DFT-r2SCAN gives tetragonal La2AgSi2 (P4/mbm) a volume of 25 Å3/atom.
r2SCAN+U gives MgCrBO4 (Pnma) a pressure derivative of the band gap of 13.7 meV/GPa, a calculated derivative of the band gap with respect to ln V of -2.35 eV, a calculated dE_g^dir/d ln V of -2.35 eV, a volume scaling exponent of the magnetic moment of 0.15 and a bulk modulus of elasticity of 172 GPa.
DFT-r2SCAN gives a cubic Ta3Al2C(221) slab (P4132) an E_surf of 2.5 J/m2.
DFT (LDA) gives orthorhombic barium cuprate (BaCuO2) (Cmcm) (remark: doubtful: the run may have ended in a false, metastable or unconverged electronic or spin state) a magnetic moment of 0.0 μB/atom.
HSE06+D3 gives triclinic C18H12N4 (P-1) (at a pressure of 2 GPa) a volume of 10 Å3/atom. In experiments on C18H12N4 (P-1) at ambient pressure, the volume is 11.19 Å³/atom (295 K, diffraction).
DFT-r2SCAN gives amorphous Fe71B22C7 alloy (at.%) (remark: a learned potential made the glass) a harmonic specific heat at 100 K of 0.234 J/g·K, a harmonic specific heat at 150 K of 0.341 J/g·K, a harmonic specific heat at 200 K of 0.410 J/g·K, a harmonic specific heat at 250 K of 0.455 J/g·K, a harmonic specific heat at 300 K of 0.485 J/g·K and a harmonic specific heat at 400 K of 0.522 J/g·K.
DFT-PBEsol predicts that β-gallium sesquioxide (biaxially strained by -2.4% in the (100) plane) has a volume of 10 Å3/atom. When unstrained Ga2O3 (C2/m) is measured, the volume is 10.44 Å³/atom (273 K, diffraction).
DFT-r2SCAN predicts that SrRh2B2 (I4/mmm) has a shear modulus μ of 65.2 GPa, a modulus of elasticity of 161 GPa, a Poisson's ratio ν of 0.23, a theoretical density of 6.53 g/cm³, a bulk modulus of elasticity of 90.0 GPa and a universal elastic anisotropy index of 2.1.
DFT-PBEsol predicts that a (001) film of ZrIr4Sn6 (about 10 Å thick (on the ordered crystal's own axes), with Pb for the outermost Sn) has a DOS within ~0.2 eV of E_F of 0.498 states/eV per atom.
LMBJ predicts that tetragonal Li2MoTe4 (I-42m) (remark: doubtful: the gap is so narrow that the bands may be inverted) has an effective mass of electrons of 0.41 m₀.
DFT-HSE06 predicts that orthorhombic Fr2PtPo2 (Immm) has a calculated electronic band gap of 1.2 eV.
r2SCAN shifted to the HSE06 gap predicts that hexagonal Rb2CmF6 (P-62m) has a RI at 589 nm (polarization ⊥ c) of 1.48 and a RI at 589 nm (along c) of 1.17.
r2SCAN+rVV10 gives KNaPaI6 (P-31c) an occupied I 5p band center relative to the valence band maximum of -2.52 eV.
r2SCAN+rVV10 with HSE06 band edges predicts that the Si vacancy in rhombohedral InSiTe (R-3m) (remark: further charges may be stable) has a FWHM at 300 K of the luminescence from electron capture by a centre of charge -1 of 0.18 eV.
DFT-r2SCAN predicts that orthorhombic PdCu2Au2 (Cmc21) has a resistivity × MFP, worst axis of 12.0 ×10⁻¹⁶ Ω m².
r2SCAN+rVV10 gives tetragonal Ga2Te5(101) with a cubic CoSi2(111) overlayer (remark: this method failed a lab check: work of separation) a work per unit area to separate the interface into two free surfaces of 1.08 J/m2.